Calculated properties

| crystal | space group | system | theory | remark | result | expt. |
|---|---|---|---|---|---|---|
| La₂Cu₄Al₅ | Fmmm | - | r2SCAN meta-GGA | - | E_f -0.39 eV per atom | - |
| Hf2Zr2O | P4/mmm | - | r2SCAN meta-GGA | - | mean Bader charge on hafnium atoms 0.08 e; mean Bader charge on zirconium atoms 0.70 e; mean Bader charge on oxygen atoms -1.55 e | - |
| Ti₄W₂C₃P₃ | C2/c | - | r2SCAN meta-GGA | - | occupation n_3p per P atom 3.7; mean energy of the filled phosphorus 3p states measured from the Fermi level -4.13 eV | - |
| Ca₅Ga₂Sn | I4/mcm | - | r2SCAN meta-GGA | - | occupation n_5p per Sn atom 4.3; mean energy of the filled tin 5p states measured from the Fermi level -1.54 eV | - |
| Sr₂Si₂Se₅ | P2₁/c | oxygen-on-selenium substitution, 4e site at (0.09, 0.08, 0.94), most favorable growth conditions for the defect | r2SCAN+rVV10 with HSE06 band edges | - | formation energy at the VBM for charge state 0 0.98 eV; formation energy at the VBM for charge state -2 5.50 eV | - |
| Y2ZnS4 | Pnma | S vacancy, site 8d at 0.17 0.52 0.25 | r2SCAN with HSE06 band edges | further charges may be stable | zero-phonon line energy E_ZPL for capture of a hole by the defect with charge 0 1.90 eV; relaxation energy for hole capture in charge state 0 1.08 eV; avg. phonon energy (h⁺ capture at q = 0) 21 meV; lower limit of the Huang-Rhys parameter for hole capture at q = 0 51.0; classical barrier for nonradiative hole capture in charge state 0 0.16 eV; peak photon energy emitted if hole capture by the 0 charge state is radiative 0.82 eV | - |
| cubic lutetium pyrogermanate | - | n-type conduction | r2SCAN+SOC | - | S (300 K, doping 1e+18 cm⁻³) -351 μV/K; S (300 K, doping 1e+19 cm⁻³) -167 μV/K; S (300 K, doping 1e+20 cm⁻³) -47 μV/K | - |
| NaCuZrSe₃ | Pnma | - | r2SCAN meta-GGA | - | occupation n_3d per Cu atom 9.7; mean energy of the filled copper 3d states measured from the valence band edge -2.49 eV; occupation n_4d per Zr atom 2.7; occupation n_4p per Se atom 4.8; mean energy of the filled selenium 4p states measured from the valence band edge -3.14 eV | - |
| As₄GeS₈ | F4̄3m | at a pressure of 3 GPa | DFT (PBEsol) | - | median energy of optical excitations 3.498 eV | - |
| GdCo₅P₃ | Pnma | - | r2SCAN meta-GGA | - | principal component of the electric field gradient at the gadolinium site -3.20 ×10²¹ V/m²; electric field gradient asymmetry η at the gadolinium nucleus 0.86; magnitude of CQ(Gd) 98.2 MHz; highest ν_NQR(Gd) 54.8 MHz | - |
| Zn₂InGa | Cmcm | - | r2SCAN meta-GGA | - | volume-specific absorption cross-section σ_abs/V of a small sphere in H₂O (400–700 nm) 4.2 μm²/μm³; volume-specific absorption cross-section σ_abs/V of a small sphere in H₂O (700–1350 nm) 1.4 μm²/μm³ | - |
| BaₓPb₁₋ₓTiO₃ (x = 0.5)/BaTiO₃ heterojunction, coherently strained to (001)-oriented Ca₀.₅Pb₀.₅HfO₃ | - | - | a dielectric-dependent hybrid+SOC | this method failed a lab check: barrier for electrons | conduction band offset ΔEc (positive if lower in Ba₀.₅Pb₀.₅TiO₃) -0.013 eV | - |
| Y₃MnO₆ | Cmc2₁ | at T = 600 K | r2SCAN+U | - | frequency at 50% cumulative lattice thermal conductivity for 100 nm grains 68 cm-1; frequency at 90% cumulative lattice thermal conductivity for 100 nm grains 350 cm-1 | - |
| La₅BiTe₄ | I4/mmm | - | the Boltzmann equation for a metal (on r2SCAN's electron-phonon coupling, with PBEsol's spin-orbit correction) | - | electron MFP at 300 K (r²SCAN, incl. SOC correction if any) 5.9 nm; phonon-limited electrical resistivity at 300 K 32.39 μΩ-cm; electrical resistivity of a square nanowire 8 nm wide at 300 K (r2SCAN, with any SOC correction) 48.0 μΩ-cm; Drude relaxation time at 300 K (r2SCAN, with any spin-orbit correction) 8.9 fs; ρ_max/ρ_min over directions (r2SCAN, SOC-corrected where applicable) 1.19; lowest principal value of ρe-ph at 300 K from r2SCAN with any correction for spin-orbit interaction 30.69 μΩ-cm | - |
| Ag₂CdSiS₄ | I4̄2m | - | r2SCANh | - | calculated energy gap 2.06 eV | Ag2CdSiS4 (Pmn21): band gap = 2.56 eV (powder, diffuse reflectance) |
| Li₄SBr₂ | P4₁22 | - | r2SCAN meta-GGA | - | average Bader volume of Li 4.0 Å3; average Bader volume of S 42.0 Å3; average Bader volume of Br 47.2 Å3 | - |
| L12 HfIr₃ (100) contact to hexagonal BN (0001) | - | - | r2SCAN+rVV10 with HSE06 band edges | this method failed a lab check: a barrier's change between two metals on one substrate | Ec − EF at the interface 2.44 eV; EF − Ev at the interface 3.08 eV | - |
| CaMgSi | Pnma | electrons | HSE06+SOC | - | S (600 K, doping 1e+19 cm⁻³) -347 μV/K; S (600 K, doping 1e+20 cm⁻³) -232 μV/K; S (600 K, doping 1e+21 cm⁻³) -87 μV/K | - |
| MgGaAlO4 | Imma | - | r2SCAN meta-GGA | - | splitting of the top two valence bands 0.14 eV | - |
| CoRuMnSn | Fm3̄m | configurationally random alloy | r2SCAN meta-GGA | - | mixing enthalpy ΔH_mix 28.5 meV/atom; Ω (regular solution model) 0.228 eV per shared site; net spin magnetization 1.08 μ_B/atom; mass density 9.75 g/cm^3; excess volume relative to Vegard's law 1.2 % | - |
| AgCuZrS₃ | Pnma | - | r2SCAN meta-GGA | - | Eg (r2SCAN, no SOC) 0.74 eV | - |
| HfPd₅Ge | P4/mmm | - | r2SCAN meta-GGA | - | magnetic moment 0.00 μ_B/atom | - |
| RuPd₃Ge₂Si₂ | P4mm | +0.75% isotropic strain within the (001) plane | DFT (PBEsol) | - | relative change in the (001) interplanar spacing -0.685 % | - |
| Aurivillius-phase calcium bismuth tantalate | Cmc2₁ | bismuth vacancy defect | HSE06 hybrid DFT | further charges may be stable | (3+/2+) thermodynamic transition level above the valence band edge 0.86 eV; (3+/2+) thermodynamic transition level below the conduction band edge 3.40 eV; (2+/+) thermodynamic transition level above the valence band edge 1.11 eV; (2+/+) thermodynamic transition level below the conduction band edge 3.14 eV; (+/3-) thermodynamic transition level above the valence band edge 1.50 eV; (+/3-) thermodynamic transition level below the conduction band edge 2.75 eV | - |